Calculated properties

Crystal & Space group & System & experimental value & Theory & Remark & Result \\
\hline
Y$_2$Co$_{15}$Ni$_2$ & C2/m, No. 12 & - & - & r²SCAN & - & largest local moment 1.96 μB; μ_0M_s 1.28 T; abs((N_↑ − N_↓)/(N_↑ + N_↓)) at E$_F$ 66 %; magnetic energy difference ΔE = E$_{other}$ − E$_{FM}$ (lowest-energy other order) 100 meV per magnetic atom \\
Li$_3$Be$_2$V$_2$F$_{13}$ & P312, No. 149 & - & - & r²SCAN & - & ρ$_{calc}$ 2.69 g/cm³; energy above the convex hull of competing phases 66 meV/atom; crystal binding energy relative to isolated atoms 4.92 eV per atom \\
Sc$_2$Ta$_2$GaAs(110) & F222, No. 22 & d$_{slab}$ = 6.8 Å & - & PBE & - & average DOS within approximately ±0.2 eV of the Fermi level 0.765 states/eV per atom \\
Tl$_3$NbSe$_4$ & I$\bar{4}$3m, No. 217 & - & - & PBE & - & ΔE$_f$ -0.60 eV per atom \\
NbPdSi & Pnma, No. 62 & - & - & r²SCAN & - & net magnetic moment μ 0.00 μB/atom \\
zinc-blende aluminum arsenide & - & ε$_{biax}$ = +0.75% in the (110) plane & - & GFN1-xTB (tight binding) & - & frequency of the lowest Γ-point optical mode (negative values denote imaginary frequencies) 329.5 1/cm \\
LaGa2 & P6/mmm & - & - & PET-OMAD-S (machine-learned potential) & - & elastic stiffness c44 42.88 GPa; VRH Poisson's ratio 0.252; polycrystalline longitudinal sound velocity 4.219 km/s; transverse acoustic velocity v$_T$ in polycrystalline form 2.430 km/s; elastic Debye temperature θ$_D$ 282.5 K \\
Ba$_2$H$_3$Cl & P$\bar{3}$m1, No. 164 & - & - & HSE06 & - & calculated E$_g$ (direct) 3.52 eV \\
wurtzite ZnTe & P63mc & +1.6% uniaxial strain along [0001] & unstrained ZnTe (F-43m): thermal conductivity 18 W/(m K) (300 K); unstrained ZnTe (cubic, F-43m): thermal conductivity 0.18 W/(cm K), or 18 W/(m K) (300 K) & PBEsol & - & frequency of the lowest Γ-point optical mode (negative values denote imaginary frequencies) 41.21 1/cm; directionally averaged lattice thermal conductivity κ$_L$ at 300 K 17.34 W m⁻¹ K⁻¹; κ$_L$ perpendicular to c at 300 K 17.49 W m⁻¹ K⁻¹; lattice thermal conductivity in the c direction at 300 K 17.05 W m⁻¹ K⁻¹; directionally averaged lattice thermal conductivity at 300 K without isotope scattering 17.98 W m⁻¹ K⁻¹ \\
MnFeO2(OH)2 & P21 & - & - & r²SCAN & - & ρ$_{calc}$ 4.42 g/cm³; energy above the convex hull of competing phases 9 meV/atom; crystal binding energy relative to isolated atoms 4.56 eV per atom \\
NaMgGeSe$_3$ & P$\bar{3}$1m, No. 162 & - & - & r2SCAN+rVV10 & - & ρ$_{calc}$ 4.14 g/cm³; energy above the convex hull of competing phases -22 meV/atom; crystal binding energy relative to isolated atoms 3.54 eV per atom \\
Li$_4$OsH$_6$ & R$\bar{3}$c, No. 167 & - & - & r²SCAN & - & maximum zone-center phonon frequency without the nonanalytic correction 1949 1/cm; lowest optic-mode frequency ω$_{opt}$,min 122 1/cm; ν(H) for oscillation in unison with its own images 1181 1/cm \\
Fe$_5$Ni$_2$(100) & C2/m, No. 12 & d$_{slab}$ = 8.2 Å & - & PBE & doubtful: it includes the strain energy of another functional's geometry & γ$_{surf}$ 2.61 J m⁻² \\
MgMn3Fe8O16 & Pm & - & - & r2SCAN+U & - & V/N 11.0 Å³/atom \\
SrCaZnBiAs & P3m1, No. 156 & - & - & HSE06 & - & calculated E$_g$ 0.00 eV \\
Ru$_2$Ge$_3$ & I4/mmm, No. 139 & - & - & PBEsol & - & net magnetic moment μ 0.17 μB/atom \\